Simulation summary

Q: What does r²SCAN give for Ga<sub>8</sub>In<sub>6</sub>Mg (R-3, no. 148)?
A: The In quadrupolar coupling constant C<sub>Q</sub> (absolute value) is 64.6 MHz and the highest NQR transition frequency for In is 10.0 MHz.

Q: What does HSE give for Bi3AsS3 (P21/m)?
A: The calculated min. direct gap is 0.70 eV and the calculated band gap in the presence of spin-orbit coupling is 0.00 eV.

Q: What does GGA-PBE give for In<sub>4</sub>Ba<sub>5</sub>Te<sub>4</sub>S<sub>7</sub> (Imm2, no. 44)?
A: The calculated min. direct gap is 1.22 eV.
In the lab, In4Ba5Te4S7 (Imm2) shows a band gap of 2.13 eV (optical absorption edge).

Q: What does r²SCAN give for a Sn<sub>4</sub>Ge(103) slab (Imma, no. 74)?
A: The work function Φ is 4.43 eV.

Q: What does r²SCAN give for Sn<sub>2</sub>ZnLa<sub>6</sub> (P-62m, no. 189)?
A: The net spin moment with SOC is 2.16 μB per formula unit.

Task: estimate the r2SCAN+U result for KFePdO4 (P2/m).
Answer: Pd–O nearest-neighbor distance 2.02 Å, Fe–O nearest-neighbor distance 2.04 Å and K–O nearest-neighbor distance 2.72 Å

Q: What does G0W0 from r2SCAN give for PbBa<sub>2</sub>SbO<sub>6</sub> (R-3, no. 148)?
A: The band narrowing at E<sub>F</sub> from r2SCAN to G0W0 is -9 %, the G0W0 occupied bandwidth (r2SCAN starting point) is 11.61 eV and the quasiparticle residue Z<sub>F</sub> at the Fermi surface in G₀W₀ starting from r2SCAN is 0.65.

Task: estimate the r2SCAN+rVV10 result for CsNa2Cl3 (Immm).
Answer: average Bader volume per Cs atom 38.1 Å^3, average Bader volume per Na atom 9.6 Å^3 and average Bader volume per Cl atom 37.6 Å^3

Q: What does r²SCAN give for AlPt<sub>2</sub>MgSr<sub>2</sub> (Ibam, no. 72)?
A: The ρλ along the worst axis is 44.8 ×10⁻¹⁶ Ω m².

Q: What does r2SCAN+rVV10 give for TiO<sub>2</sub>(101) [I4<sub>1</sub>/amd]/tetragonal CoF<sub>2</sub>(100)?
A: The work of separation W<sub>sep</sub> is 0.851 J/m2, the minimum interfacial distance is 1.87 Å and the interfacial dipole shift is 0.0597 eV.

Q: What does r²SCAN give for AlPdHf<sub>4</sub> (I422, no. 97)?
A: The shear modulus of elasticity is 24.6 GPa, the Young's modulus E is 69.4 GPa, the ν is 0.41, the crystallographic density D<sub>x</sub> is 11.9 g/cc, the incompressibility K is 128 GPa and the elastic anisotropy (universal index) is 1.7.

Task: estimate the r²SCAN result for AlGaTa<sub>4</sub> (P4/mcc, no. 124).
Answer: 5d orbital population per Ta atom (occupied states) 4.0, centre of gravity of the occupied Ta 5d states with respect to the Fermi energy -2.09 eV, 4s orbital population per Ga atom (occupied states) 1.0, centre of gravity of the occupied Ga 4s states with respect to the Fermi energy -7.67 eV, 4p orbital population per Ga atom (occupied states) 2.5 and centre of gravity of the occupied Ga 4p states with respect to the Fermi energy -3.52 eV

Task: estimate the MACE-MPA-0 (machine-learned potential) result for a GaIrFeTi(110) slab (F-43m, no. 216) (4.2 Å film).
Answer: surface energy σ 1.85 J/m2

Task: estimate the HSE result for TiHf<sub>3</sub>S<sub>8</sub> (R-3m, no. 166).
Answer: calculated min. direct gap 1.39 eV, calculated band gap in the presence of spin-orbit coupling 1.31 eV and calculated lowest direct bandgap including spin-orbit interaction 1.31 eV

Task: estimate the r2SCAN shifted to the HSE06 gap result for Tl3CuCd2F9 (C2/m).
Answer: refractive index extrapolated to infinite wavelength 1.69, high-frequency dielectric constant ε<sub>∞</sub> 2.87, n(589 nm) 1.71, Δn(λ → ∞) 0.021, birefringence at 589 nm 0.023 and Abbe number 51

Q: What does SevenNet-0 (machine-learned potential) give for Ag<sub>2</sub>Cs<sub>2</sub>SeTe (P4mm, no. 99)?
A: The lowest q = 0 optical phonon frequency ν<sub>opt</sub> (minus sign if imaginary) is 24.90 cm⁻¹.

Task: estimate the r²SCAN result for Y6In2BO (Fm-3m).
Answer: density of states at the Fermi level 0.34 per eV per atom

Task: estimate the DFT-LDA result for ScPt5Si (P4/mmm).
Answer: E<sub>form</sub> -0.98 eV per atom

Q: What does PBEsol+U give for monoclinic perovskite MnBiO<sub>3</sub> (C2/c, no. 15) (on the r2SCAN+U structure) (remark: on the structure from r²SCAN+U)?
A: The high-frequency dielectric constant ε<sub>∞</sub> is 11.4.

Q: What does rMS-RPBEl give for Al<sub>3</sub>MoY<sub>2</sub> (R-3m, no. 166)?
A: The E<sub>form</sub> is -0.38 eV per atom.

Task: estimate the r²SCAN result for Pt3GaB (P21/m).
Answer: 5d orbital population per Pt atom (occupied states) 8.9, centre of gravity of the occupied Pt 5d states with respect to the Fermi energy -3.82 eV, 4s orbital population per Ga atom (occupied states) 1.2, centre of gravity of the occupied Ga 4s states with respect to the Fermi energy -7.27 eV, 4p orbital population per Ga atom (occupied states) 2.1 and centre of gravity of the occupied Ga 4p states with respect to the Fermi energy -4.24 eV

Task: estimate the r2SCAN+rVV10 with HSE06 band edges result for the TiO<sub>2</sub>(100) [P4<sub>2</sub>/mnm]/tetragonal NaMgAs(001) interface.
Answer: valence-band edge of TiO<sub>2</sub> above that of NaMgAs -2.96 eV and conduction-band edge of TiO<sub>2</sub> above that of NaMgAs -1.34 eV

Q: What does SOGGA11 give for Rb2AuCuTe2 (C2/m) (remark: without LO-TO splitting)?
A: The highest-frequency Γ mode without LO–TO splitting is 252 cm⁻¹.

Task: estimate the r2SCAN+rVV10 result for Ag<sub>3</sub>SbSe<sub>4</sub> (I-42m, no. 121).
Answer: crystallographic density D<sub>x</sub> 5.82 g/cc

Q: What does HSE give for Sn<sub>3</sub>Ca<sub>2</sub>Sr<sub>2</sub>GeN<sub>4</sub> (Pm, no. 6)?
A: The calculated VBM–CBM gap is 0.00 eV.

Q: What does r²SCAN give for Hf2Zr3Fe2 (C2/m)?
A: The average Bader volume per Hf atom is 20.1 Å^3, the average Bader volume per Zr atom is 17.7 Å^3 and the average Bader volume per Fe atom is 21.1 Å^3.

Task: estimate the r2SCAN+D4 result for C<sub>4</sub>H<sub>2</sub>ON<sub>3</sub>ClF<sub>6</sub> (P2<sub>1</sub>/c, no. 14).
Answer: K<sub>0</sub> 5 GPa

Task: estimate the r²SCAN result for ZrRhGa (Pnma).
Answer: cell volume per atom 17.0 Å^3/atom

Task: estimate the r²SCAN result for a NbGdNaKO<sub>5</sub>(100) slab (P4/nmm, no. 129) (outermost layer 2 O, subsurface KNaGdNbO).
Answer: local magnetic moment of the topmost Gd atoms 6.83 μ_B

Task: estimate the r2SCAN with spin–orbit coupling result for p-type conduction in Sr<sub>7</sub>HfB<sub>6</sub>O<sub>18</sub> (R-3, no. 148) (remark: The holes are so heavy that they may hop rather than move in bands, which the calculation assumes).
Answer: highest power factor normalised by the relaxation time at 300 K 7.9 ×10¹⁰ W/(m K² s), highest power factor normalised by the relaxation time at 600 K 8.4 ×10¹⁰ W/(m K² s) and highest power factor normalised by the relaxation time at 900 K 8.3 ×10¹⁰ W/(m K² s)

Q: What does HSE give for a P<sub>Si</sub>-B<sub>Si</sub> pair in Si<sub>2</sub>N<sub>2</sub>O (Cmc2<sub>1</sub>, no. 36)?
A: The pairing energy (Fermi energy at the valence band edge, positive if bound) is -0.04 eV, the pairing energy (Fermi energy at mid-gap, positive if bound) is 1.07 eV and the pairing energy (neutral pair from neutral constituents, positive if bound) is 5.38 eV.

Task: estimate the r²SCAN result for Zn<sub>2</sub>Pr (Imma, no. 74).
Answer: percent a-axis strain at 1% volumetric strain 0.19, percentage b-axis strain at 1% volumetric strain 0.24 and Δc/c<sub>0</sub> in percent at a ΔV/V<sub>0</sub> of 1% 0.58